r²SCAN+rVV10 run on Hf2Pd [I4/mmm, No. 139] finished: volume = 19 Å^3/atom [lab value: volume 19.48 Å³/atom (diffraction)]
PET-OMat-S (machine-learned potential) run on Hf2SnGeO8 [Cmm2, No. 35] finished: volume = 12 Å^3/atom